Task: estimate the r2SCAN meta-GGA result for recoil-free γ-ray resonance absorption by iridium-193 in tetragonal Ir9 Pt1 Rh2 [#123].
Answer: average isomer shift relative to Ir metal 0.07 mm/s

Task: estimate the r2SCAN meta-GGA result for zinc-blende InP [F-43m] (-2.25% biaxial strain in the (110) plane).
Answer: lowest zone-center optical phonon frequency (negative if imaginary) 303.5 cm^-1, directionally averaged lattice thermal conductivity κ$_{L}$ at 300 K 70.31 W m-1 K-1 and average lattice thermal conductivity of the isotopically pure crystal at 300 K 71.08 W m-1 K-1
Experiment gives unstrained InP (F-43m) a thermal conductivity of 68 W/(m K) (300 K, handbook value).

Q: What does r²SCAN+SOC give for tetragonal I5 Mn1 Rb2 [#107]?
A: The orbital magnetic moment of manganese with spins along c is 0.049 μ_B.

Q: What does r²SCAN+rVV10 give for the Fm$\bar{3}$m VH$_{2}$(111)/P6$_{3}$mc AlN(10$\bar{1}$0) interface?
A: The smallest cross-interface atomic separation is 2.02 Å and the interface dipole potential step ΔV is 0.517 eV.

Task: estimate the r2SCAN meta-GGA result for orthorhombic Cr2 Ir1 Rh1 [#25].
Answer: mean atoms-in-molecules (AIM) charge on Cr 0.90 e, mean atoms-in-molecules (AIM) charge on Rh -0.73 e and mean atoms-in-molecules (AIM) charge on Ir -1.06 e

Task: estimate the SG4 result for the (100) surface of Ta5Pt [C2/m] (9.6 Å film) (remark: doubtful: the cells may differ in a second way, such as a distortion that only some of them made, so their differences needn't come from the stated change).
Answer: density of states within about 0.2 eV of the Fermi energy 1.178 states/eV per atom

Task: estimate the DFT (PBEsol) result for neutral interstitial boron (B$_{\mathrm{i}}$) in tetragonal Fe2 Nb1 Pd9 [#123] (supercell size: 48 atoms) (remark: not the ground state).
Answer: largest atomic shift in the host crystal 0.139 Å

Q: What does r2SCAN meta-GGA give for cubic Se1 Zn1 [#225]?
A: The atomic volume is 19 Å3/atom.
Experimentally, Se1 Zn1 (F-43m) has a volume of 22.55 Å³/atom (diffraction).

Task: estimate the r²SCAN+U and HSE06 result for tetragonal Mn9 O16 Zn3 [#115].
Answer: stiffness matrix element C$_{11}$ 297 GPa, stiffness matrix element C$_{12}$ 89.8 GPa, stiffness matrix element C$_{13}$ 112 GPa, stiffness matrix element C$_{33}$ 185 GPa, stiffness matrix element C$_{44}$ 62.9 GPa and stiffness matrix element C$_{66}$ 34.2 GPa

Task: estimate the HSE06 hybrid DFT result for a (0 1 0) slab of double perovskite Sr$_{2}$InOsO$_{6}$ (O termination above O, from the bulk band edges).
Answer: surface ionisation energy 5.8 eV

Q: What does r²SCAN+SOC give for monoclinic Al1 Rb6 Sb3 [#11] (remark: The undoped crystal's own electrons and holes change the coefficient by 10 μV/K or more up to 10¹⁸ per cm³ at 600 K and up to 10¹⁹ at 900 K, and the second set's often at heavier doping and lower temperature too. Those values, of which some even have their sign reversed, hang on the gap, and on giving electrons and holes the same relaxation time. r2SCAN usually makes a gap too narrow. HSE06 gives these bands a gap of 0.89 eV)?
A: The carrier concentration n = p in the undoped material at 600 K is 3.4e+16 per cm³ and the carrier concentration n = p in the undoped material at 900 K is 8.6e+17 per cm³.

Task: estimate the r²SCAN+rVV10 with HSE06 band edges result for P$\bar{4}$m2 AlInAs$_{2}$(001) [zincblende (100)] with a Pm$\bar{3}$m ErMg(100) overlayer (remark: this method failed a lab check: a barrier's change between two metals on one substrate; 4f levels left out).
Answer: Schottky barrier height for electrons 0.58 eV and Schottky barrier height for holes 0.82 eV